At the PBEsol+D3(BJ) level, rubidium bromide (Pm3̄m, #221) shows a static dielectric constant of 7. Measurements on RbBr (phase not stated) find a static permittivity of 4.9 (single crystal, 293 K, at 1 kHz).
At the MACE-MPA-0 (machine-learned potential) level, TaPt₂Al (P4/mmm, #123) (remark: without LO-TO splitting) shows a highest zone-center phonon of 282 cm⁻¹.
According to DFT-r2SCAN, NbBO₄ (I4₁/a, #88) has a density of 5.68 g/cm³, an energy above competing phases of 196 meV/atom and a cohesive energy of 6.60 eV/atom. Measurements on NbBO4 (zircon type, I41/amd) find a density of 5.27 g/cm³ (X-ray density).
At the DFT-r2SCAN level, Li4Ti3O8 (C2) shows a density of 3.52 g/cm³ and an energy above competing phases of 41 meV/atom.
At the DFT-r2SCAN level, Li₅NdCu₂ (Cmmm, #65) shows a density of 3.26 g/cm³, an energy above competing phases of 31 meV/atom and a states at Fermi level of 0.41 per eV per atom.
At the r²SCAN+rVV10 level, rhombohedral potassium iodate (R3m, #160) shows a formation energy of -1.0 eV per atom. In experiments on KIO3 (P1), the formation enthalpy is -501.4 kJ/mol (298 K).
According to DFT-PBE, wurtzite AlP (P63mc) has a lowest optical phonon at the zone centre (negative if imaginary) of 105.2 cm⁻¹ and a mean electronic relative permittivity of 8.203. When AlP (zincblende, F-43m) is measured, the electronic permittivity is 7.6 (300 K).
According to PBEsol+DMFT at 600 K, SrMnSi₂O₆ (C2/c, #15) (double counting: following, kelvin: 600) has a magnetic ions' share of the states at the poorer edge of the gap by DMFT, taken as 0 if there is no gap or a wide band sets it of 0.0 % and a mean lasting moment of the Mn atoms by DMFT of 4.9 μB.
At the r²SCAN+rVV10 level, half-Heusler ZrIrSb shows a density-of-states mass of the electrons of 0.94 mₑ, an electron mass in the lightest direction of 0.44 mₑ, an electron mass in the heaviest direction of 0.44 mₑ, an electrons' distance to the next band at their edge of 0.19 eV, a density-of-states mass of the holes of 2.21 mₑ and a hole mass in the lightest direction of 0.59 mₑ.
According to MACE-MPA-0+D3(BJ) (machine-learned potential), a free-standing 2D crystal of ordered WS₁.₅Se₀.₅ (Cm, #8) (1 layer) has a cleavage energy of 0.5 J/m².
At the DFT-PBE level, VC2 (P6/mmm) (no spin) shows a formation energy of 0.7 eV per atom.
According to DFT (LDA), AlCu (P4/mmm, #123) has a calculated band gap of 0.0 eV. In experiments on AlCu (body-centered orthorhombic), the band gap is 0 eV (metallic, no gap).
At the DFT-r2SCAN level, YCo5 (Cmmm) shows a formation energy of -0.1 eV per atom.
According to rev-vdW-DF2, Hf₂P₃I₃ (Pm, #6) (-2% biaxial strain in the (001) plane) has a volume of 29 Å³ per atom.
At the DFT-r2SCAN level, NaCaAlH₆ (F4̄3m, #216) shows a calculated least direct gap of 2.74 eV.
According to DFT (LDA), NiSi₃P₄ (I4̄2m, #121) (-3% biaxial strain in the (001) plane) has a volume of 16 Å³ per atom. In experiments on unstrained NiSi3P4 (I-42m), the volume is 17.22 Å³/atom (diffraction).
According to DFT-PBEsol, the (0001) surface of ordered Zr₀.₂₅Ti₀.₇₅ (P6₃/mmc, #194) (9.4 Å film) has a surface energy of 2.0 J/m².
At the r²SCAN, from the optical spectrum level, Ir₂B (P6₃/mmc, #194) shows a plasma energy of the free electrons of 7.61 eV.
According to DFT-PBEsol, Ga4Sb3P (P-43m) has a density of 5.343 g/cm³, a mean distance to the nearest neighbour of 2.502 Å, a lattice constant a of 5.942 Å, a mean distance from P to its 4 nearest neighbours of 2.427 Å and a mean distance from Sb to its 4 nearest neighbours of 2.625 Å.
According to r²SCAN+U, VP₂O₇ (Fdd2, #43) has a formation energy of -2.4 eV per atom.
According to DFT-PBEsol, Ni₃Ti₂S₂ (R3̄m, #166) (remark: without LO-TO splitting) has a highest zone-center phonon of 392 cm⁻¹.
At the VASP (PBEsol with hybrid band edges) level, ZnTe, doped with 10^18.2 cm⁻³ As, grown at 690 °C with anion share 0.2 shows a log10 of the holes per cm³ of 18.02, an acceptor level of 0.0495 eV and a supersaturation of -0.262 eV.
According to DFT-r2SCAN, the (110) surface of MnCoB₄ (Pmm2, #25) (7.1 Å film) (remark: doubtful: it includes the strain energy of another functional's geometry) has a surface energy of 2.5 J/m².
At the DFT-HSE06 level, ordered K₀.₅Na₀.₅TlTe₂ (I422, #97) shows a calculated least direct gap of 0.78 eV.